Computed values

chalcopyrite lithium gallium telluride (LiGaTe2), pressurized to 0.5 GPa; DFT-PBEsol; frequency of the lowest Γ-point optical mode (negative values denote imaginary frequencies): 40.13 cm^-1; directionally averaged linear coefficient of thermal expansion (CTE) at 300 K: 8.246 ppm/K; Grüneisen parameter at 300 K: 0.585; Cp at 300 K: 93.04 J/(mol K); S(298.15 K): 153.08 J/(mol K); vs measured: LiGaTe2 (chalcopyrite, I-42d) at ambient pressure: linear thermal expansion coefficient = 9.8 10⁻⁶/K (303 to 563 K, variable-temperature powder XRD)
smithsonite (ZnCO3) (R-3c), at 5 GPa; DFT-PBEsol; frequency of the lowest Γ-point optical mode (negative values denote imaginary frequencies): 146.5 cm^-1; directionally averaged linear coefficient of thermal expansion (CTE) at 300 K: 8.579 ppm/K; Grüneisen parameter at 300 K: 1.341; Cp at 300 K: 78.35 J/(mol K); S(298.15 K): 77.05 J/(mol K); vs measured: ZnCO3 (R-3c) at ambient pressure: heat capacity = 80.17 J/(mol K) (298 K); ZnCO3 (calcite type, R-3c) at ambient pressure: linear thermal expansion coefficient = 9.07 10⁻⁶/K (in the basal plane, 298 K); ZnCO3 (smithsonite, R-3c) at ambient pressure: standard entropy = 19.7 cal/(mol K) (298.15 K)
ScAuGe (F-43m); PET-OMAD-S (machine-learned potential); frequency of the lowest Γ-point optical mode (negative values denote imaginary frequencies): 163.0 cm^-1; directionally averaged linear coefficient of thermal expansion (CTE) at 300 K: 9.542 ppm/K; Grüneisen parameter at 300 K: 1.548; Cp at 300 K: 71.73 J/(mol K); S(298.15 K): 106.71 J/(mol K)
Ga2PSb (P-4m2); PET-OMAD-S (machine-learned potential); frequency of the lowest Γ-point optical mode (negative values denote imaginary frequencies): 72.66 cm^-1; directionally averaged linear coefficient of thermal expansion (CTE) at 300 K: 8.685 ppm/K; CTE perpendicular to c at 300 K: 4.556 ppm/K; linear expansion coefficient α∥c at 300 K: 16.95 ppm/K; Grüneisen parameter at 300 K: 1.006; Cp at 300 K: 92.84 J/(mol K)
BiSr2 (I4/mmm, No. 139); PET-OMAD-S (machine-learned potential); frequency of the lowest Γ-point optical mode (negative values denote imaginary frequencies): 47.17 cm^-1; directionally averaged linear coefficient of thermal expansion (CTE) at 300 K: 16.04 ppm/K; CTE perpendicular to c at 300 K: 18.30 ppm/K; linear expansion coefficient α∥c at 300 K: 11.52 ppm/K; Grüneisen parameter at 300 K: 1.137; Cp at 300 K: 75.00 J/(mol K)
Cd3SnSe4 (P4/mmm); PET-OMAD-S (machine-learned potential); frequency of the lowest Γ-point optical mode (negative values denote imaginary frequencies): 28.77 cm^-1; directionally averaged linear coefficient of thermal expansion (CTE) at 300 K: 17.93 ppm/K; CTE perpendicular to c at 300 K: 18.12 ppm/K; linear expansion coefficient α∥c at 300 K: 17.54 ppm/K; Grüneisen parameter at 300 K: 1.962; Cp at 300 K: 201.76 J/(mol K)
Ga2PBi (I-42d); PET-OMAD-S (machine-learned potential); frequency of the lowest Γ-point optical mode (negative values denote imaginary frequencies): 46.32 cm^-1; directionally averaged linear coefficient of thermal expansion (CTE) at 300 K: 6.811 ppm/K; Grüneisen parameter at 300 K: 0.725; Cp at 300 K: 93.24 J/(mol K); S(298.15 K): 146.96 J/(mol K)
magnesium antimonide (Mg3Sb2) (P-3m1, No. 164), pressurized to 2 GPa; DFT-PBEsol; frequency of the lowest Γ-point optical mode (negative values denote imaginary frequencies): 78.19 cm^-1; directionally averaged linear coefficient of thermal expansion (CTE) at 300 K: 14.10 ppm/K; Grüneisen parameter at 300 K: 1.439; Cp at 300 K: 119.70 J/(mol K); S(298.15 K): 178.50 J/(mol K); vs measured: Mg3Sb2 (P-3m1) at ambient pressure: linear thermal expansion coefficient = 22.3 10⁻⁶/K (polycrystal, 300 to 773 K, dilatometry), heat capacity = 120 J/(mol K) (290 to 373 K), standard entropy = 136.7 J/(mol K) (298 K)
cubic Laves phase Ir2Ca; DFT-PBEsol; frequency of the lowest Γ-point optical mode (negative values denote imaginary frequencies): 64.61 cm^-1; directionally averaged linear coefficient of thermal expansion (CTE) at 300 K: 10.02 ppm/K; Grüneisen parameter at 300 K: 2.407; Cp at 300 K: 75.24 J/(mol K); S(298.15 K): 117.87 J/(mol K)
LuRu2Si2 (I4/mmm); DFT-PBEsol; frequency of the lowest Γ-point optical mode (negative values denote imaginary frequencies): 107.4 cm^-1; directionally averaged linear coefficient of thermal expansion (CTE) at 300 K: 6.635 ppm/K; Grüneisen parameter at 300 K: 1.478; Cp at 300 K: 112.20 J/(mol K); S(298.15 K): 141.55 J/(mol K)
chalcopyrite lithium indium telluride (LiInTe2); DFT-PBEsol; frequency of the lowest Γ-point optical mode (negative values denote imaginary frequencies): 38.30 cm^-1; directionally averaged linear coefficient of thermal expansion (CTE) at 300 K: 7.822 ppm/K; Grüneisen parameter at 300 K: 0.506; Cp at 300 K: 94.04 J/(mol K); S(298.15 K): 165.64 J/(mol K)
RbYS2 (R-3m); PET-OMAD-S (machine-learned potential); frequency of the lowest Γ-point optical mode (negative values denote imaginary frequencies): 75.62 cm^-1; directionally averaged linear coefficient of thermal expansion (CTE) at 300 K: 17.00 ppm/K; CTE perpendicular to c at 300 K: 14.11 ppm/K; linear expansion coefficient α∥c at 300 K: 22.78 ppm/K; Grüneisen parameter at 300 K: 1.528; Cp at 300 K: 96.32 J/(mol K)
trinickel silicide (Ni3Si) (Pm-3m, No. 221); PET-OMAD-S (machine-learned potential); frequency of the lowest Γ-point optical mode (negative values denote imaginary frequencies): 205.3 cm^-1; directionally averaged linear coefficient of thermal expansion (CTE) at 300 K: 10.28 ppm/K; Grüneisen parameter at 300 K: 2.056; Cp at 300 K: 91.28 J/(mol K); S(298.15 K): 100.72 J/(mol K); vs measured: linear thermal expansion coefficient = 9 10⁻⁶/K (293 to 643 K)
AlGa2P3 (I-4m2, No. 119); PET-OMAD-S (machine-learned potential); frequency of the lowest Γ-point optical mode (negative values denote imaginary frequencies): 91.37 cm^-1; directionally averaged linear coefficient of thermal expansion (CTE) at 300 K: 4.161 ppm/K; Grüneisen parameter at 300 K: 0.563; Cp at 300 K: 129.54 J/(mol K); S(298.15 K): 151.74 J/(mol K)
GeSi2 (P3m1, No. 156); PET-OMAD-S (machine-learned potential); frequency of the lowest Γ-point optical mode (negative values denote imaginary frequencies): 69.26 cm^-1; directionally averaged linear coefficient of thermal expansion (CTE) at 300 K: 3.002 ppm/K; CTE perpendicular to c at 300 K: 2.780 ppm/K; linear expansion coefficient α∥c at 300 K: 3.446 ppm/K; Grüneisen parameter at 300 K: 0.430; Cp at 300 K: 63.45 J/(mol K)
AlH3 (R-3c), at 3 GPa; DFT-PBEsol; frequency of the lowest Γ-point optical mode (negative values denote imaginary frequencies): 284.5 cm^-1; directionally averaged linear coefficient of thermal expansion (CTE) at 300 K: 6.337 ppm/K; CTE perpendicular to c at 300 K: 7.427 ppm/K; linear expansion coefficient α∥c at 300 K: 4.156 ppm/K; Grüneisen parameter at 300 K: 0.455; Cp at 300 K: 38.644 J/(mol K); vs measured: AlH3 (R-3c) at ambient pressure: heat capacity = 40.2 J/(mol K) (single crystal, 298 K)
TiAu2Al (Fm-3m); PET-OMAD-S (machine-learned potential); frequency of the lowest Γ-point optical mode (negative values denote imaginary frequencies): 78.53 cm^-1; directionally averaged linear coefficient of thermal expansion (CTE) at 300 K: 14.70 ppm/K; Grüneisen parameter at 300 K: 2.582; Cp at 300 K: 98.40 J/(mol K); S(298.15 K): 171.48 J/(mol K)
L21 SnNi2Ti, pressurized to 6 GPa; PET-OMAD-S (machine-learned potential); frequency of the lowest Γ-point optical mode (negative values denote imaginary frequencies): 134.0 cm^-1; directionally averaged linear coefficient of thermal expansion (CTE) at 300 K: 15.77 ppm/K; Grüneisen parameter at 300 K: 3.009; Cp at 300 K: 98.20 J/(mol K); S(298.15 K): 141.52 J/(mol K); vs measured: SnNi2Ti (cubic full Heusler, Fm-3m) at ambient pressure: linear thermal expansion coefficient = 13.3 10⁻⁶/K (295 K, dilatometry)
hexagonal Li3P (P63/mmc); PET-OMAD-S (machine-learned potential); frequency of the lowest Γ-point optical mode (negative values denote imaginary frequencies): 125.4 cm^-1; directionally averaged linear coefficient of thermal expansion (CTE) at 300 K: 21.96 ppm/K; CTE perpendicular to c at 300 K: 25.91 ppm/K; linear expansion coefficient α∥c at 300 K: 14.05 ppm/K; Grüneisen parameter at 300 K: 1.099; Cp at 300 K: 84.20 J/(mol K)
delafossite CuAlO2 (R-3m); DFT-PBEsol; frequency of the lowest Γ-point optical mode (negative values denote imaginary frequencies): 154.8 cm^-1; directionally averaged linear coefficient of thermal expansion (CTE) at 300 K: 6.564 ppm/K; CTE perpendicular to c at 300 K: 9.050 ppm/K; Grüneisen parameter at 300 K: 1.155; Cp at 300 K: 71.36 J/(mol K); S(298.15 K): 65.20 J/(mol K); vs measured: linear thermal expansion coefficient = 4.1 10⁻⁶/K (delafossite, along c), linear thermal expansion coefficient = 11.2 10⁻⁶/K (delafossite, along a, 298 to 1273 K), standard entropy = 16 cal/(mol K) (298 K)
ZrCu2Zn (Fm-3m); DFT-PBEsol; frequency of the lowest Γ-point optical mode (negative values denote imaginary frequencies): 136.9 cm^-1; directionally averaged linear coefficient of thermal expansion (CTE) at 300 K: 12.68 ppm/K; Grüneisen parameter at 300 K: 1.902; Cp at 300 K: 98.16 J/(mol K); S(298.15 K): 143.68 J/(mol K)
Ti2HfC3 (I4/mmm, No. 139); PET-OMAD-S (machine-learned potential); frequency of the lowest Γ-point optical mode (negative values denote imaginary frequencies): 166.1 cm^-1; directionally averaged linear coefficient of thermal expansion (CTE) at 300 K: 5.595 ppm/K; Grüneisen parameter at 300 K: 1.453; Cp at 300 K: 109.98 J/(mol K); S(298.15 K): 97.50 J/(mol K)
Fe2LaP2 (I4/mmm, No. 139); DFT-PBEsol; frequency of the lowest Γ-point optical mode (negative values denote imaginary frequencies): 133.4 cm^-1; directionally averaged linear coefficient of thermal expansion (CTE) at 300 K: 7.782 ppm/K; Grüneisen parameter at 300 K: 1.208; Cp at 300 K: 110.70 J/(mol K); S(298.15 K): 126.95 J/(mol K)
Al3Rh (P-6m2, No. 187); PET-OMAD-S (machine-learned potential); frequency of the lowest Γ-point optical mode (negative values denote imaginary frequencies): 115.5 cm^-1; directionally averaged linear coefficient of thermal expansion (CTE) at 300 K: 15.95 ppm/K; CTE perpendicular to c at 300 K: 17.35 ppm/K; linear expansion coefficient α∥c at 300 K: 13.15 ppm/K; Grüneisen parameter at 300 K: 1.838; Cp at 300 K: 92.76 J/(mol K)
2H delafossite silver indium oxide (AgInO2); PET-OMAD-S (machine-learned potential); frequency of the lowest Γ-point optical mode (negative values denote imaginary frequencies): 26.08 cm^-1; directionally averaged linear coefficient of thermal expansion (CTE) at 300 K: 7.117 ppm/K; CTE perpendicular to c at 300 K: 10.34 ppm/K; linear expansion coefficient α∥c at 300 K: 0.679 ppm/K; Grüneisen parameter at 300 K: 1.051; Cp at 300 K: 83.24 J/(mol K)
beta-cristobalite-type germanium dioxide (GeO2) (I-42d, No. 122); DFT-PBEsol; frequency of the lowest Γ-point optical mode (negative values denote imaginary frequencies): 140.3 cm^-1; directionally averaged linear coefficient of thermal expansion (CTE) at 300 K: 3.591 ppm/K; Grüneisen parameter at 300 K: 0.152; Cp at 300 K: 53.40 J/(mol K); S(298.15 K): 59.19 J/(mol K); vs measured: GeO2 (amorphous): linear thermal expansion coefficient = 7.6 10⁻⁶/K (298 to 573 K); GeO2 (phase not stated): heat capacity = 50 J/(mol K); GeO2 (rutile, P42/mnm): Grüneisen parameter = 1.166 (293 K, thermal, from Hill average bulk modulus, ultrasonic pulse); GeO2 (tetragonal, P42/mnm): standard entropy = 39.71 J/(mol K) (298 K)
Li3Ga2 (R-3m); DFT-PBEsol; frequency of the lowest Γ-point optical mode (negative values denote imaginary frequencies): 131.3 cm^-1; directionally averaged linear coefficient of thermal expansion (CTE) at 300 K: 27.30 ppm/K; CTE perpendicular to c at 300 K: 25.42 ppm/K; linear expansion coefficient α∥c at 300 K: 31.05 ppm/K; Grüneisen parameter at 300 K: 1.350; Cp at 300 K: 113.80 J/(mol K)
lanthanum nickel borocarbide (LaNi2B2C) (I4/mmm, No. 139); DFT-PBEsol; frequency of the lowest Γ-point optical mode (negative values denote imaginary frequencies): 142.2 cm^-1; directionally averaged linear coefficient of thermal expansion (CTE) at 300 K: 7.604 ppm/K; Grüneisen parameter at 300 K: 1.458; Cp at 300 K: 117.66 J/(mol K); S(298.15 K): 128.04 J/(mol K)
Pt2CuAl (P4/mmm); DFT-PBEsol; frequency of the lowest Γ-point optical mode (negative values denote imaginary frequencies): 99.33 cm^-1; directionally averaged linear coefficient of thermal expansion (CTE) at 300 K: 9.700 ppm/K; Grüneisen parameter at 300 K: 2.273; Cp at 300 K: 95.84 J/(mol K); S(298.15 K): 134.80 J/(mol K)
MgPbSe2 (R-3m, No. 166); DFT-PBEsol; frequency of the lowest Γ-point optical mode (negative values denote imaginary frequencies): 66.85 cm^-1; directionally averaged linear coefficient of thermal expansion (CTE) at 300 K: 17.34 ppm/K; CTE perpendicular to c at 300 K: 16.71 ppm/K; linear expansion coefficient α∥c at 300 K: 18.59 ppm/K; Grüneisen parameter at 300 K: 1.866; Cp at 300 K: 99.40 J/(mol K)
fergusonite lanthanum niobate (LaNbO4), pressurized to 12 GPa; PET-OMAD-S (machine-learned potential); frequency of the lowest Γ-point optical mode (negative values denote imaginary frequencies): 87.07 cm^-1; directionally averaged linear coefficient of thermal expansion (CTE) at 300 K: 4.215 ppm/K; Grüneisen parameter at 300 K: 0.824; Cp at 300 K: 116.88 J/(mol K); S(298.15 K): 126.06 J/(mol K); vs measured: LaNbO4 (C2/c) at ambient pressure: linear thermal expansion coefficient = 16 10⁻⁶/K (polycrystal, 100% dense, 323 to 773 K, dilatometry)
scheelite-type NaO4I (I41/a); DFT-PBEsol; frequency of the lowest Γ-point optical mode (negative values denote imaginary frequencies): 86.46 cm^-1; directionally averaged linear coefficient of thermal expansion (CTE) at 300 K: 37.62 ppm/K; Grüneisen parameter at 300 K: 1.488; Cp at 300 K: 123.84 J/(mol K); S(298.15 K): 149.58 J/(mol K); vs measured: linear thermal expansion coefficient = 36.57 10⁻⁶/K (powder, along a, 273 K, lattice parameters against temperature), standard entropy = 163 J/(mol K) (298 K)